Simulation summary

HSE06 gives a complex of Sb at a substitutional site and C at a substitutional site in germanium-I an association energy (energy released on pairing) for Fermi energy at the valence band edge of -0.02 eV, an association energy (energy released on pairing) for Fermi energy at mid-gap of -0.02 eV, an association energy (energy released on pairing) for Fermi energy at the conduction band edge of -0.02 eV and an association energy (energy released on pairing) for neutral pair from neutral constituents of -0.02 eV.

HSE06+D3 predicts that a Zr dopant on a Hf site in hafnium tetraiodide (P2/c, No. 13) (12.5% Zr doping) has a theoretical largest E_g near the Fermi energy of 2.973 eV and a theoretical energy gap between occupied and unoccupied states of 2.973 eV.

HSE06 gives Na2ScOsO6 (C2/m, No. 12) a theoretical band gap of 0.34 eV.

BEEF-vdW gives orthorhombic cobalt monophosphide a local spin moment on Co of 0.00 Bohr magnetons.

r2SCAN predicts that Y2SiO4(CO3) (P-1) has an average linear CTE at 100 K of 2.9 ppm/K, an average linear CTE at 200 K of 5.6 ppm/K, an average linear CTE at 300 K of 6.8 ppm/K, an average linear CTE at 400 K of 7.5 ppm/K, an average linear CTE at 500 K of 7.9 ppm/K and an average linear CTE at 700 K of 8.4 ppm/K.

SCAN gives orthorhombic α-copper(I) thiocyanate a formation enthalpy of 0.15 eV per atom.

r2SCAN gives Zn3MnS4 (P3m1, No. 156) a d(log moment)/d(log volume) of 0.18 and an inverse volume compressibility of 73.0 GPa.

r2SCAN+rVV10 predicts that the (211) facet of SmBi3 (Pm-3m, No. 221) has a workfunction of 4.04 eV.

r2SCAN+rVV10 predicts that C12H11CuIN3O (P-1, No. 2) has a minimum C–H interatomic distance of 1.08 Å, a minimum C–O interatomic distance of 1.22 Å, a minimum C–N interatomic distance of 1.34 Å, a minimum Cu–N interatomic distance of 2.03 Å and a minimum Cu–I interatomic distance of 2.64 Å.

r2SCAN gives Pt7GaGe2 (I4/mmm, No. 139) a platinum 5d occupation number per atom of 9.0, an occupied Pt 5d band centre relative to E_F of -3.51 eV, a gallium 4s occupation number per atom of 1.2, an occupied Ga 4s band centre relative to E_F of -7.39 eV, a gallium 4p occupation number per atom of 2.1 and an occupied Ga 4p band centre relative to E_F of -4.80 eV.

HSE06+D3(BJ) predicts that N (C2/c) (+2% uniaxial strain along [001]) has a theoretical band gap of 9.57 eV. Experimentally, N2 (Pa-3) has an optical gap of 8.5 eV (film, 6 K, VUV absorption).

MACE-MPA-0 (machine-learned potential) gives La2PdAs (Cmcm, No. 63) a B_0 of 57 GPa.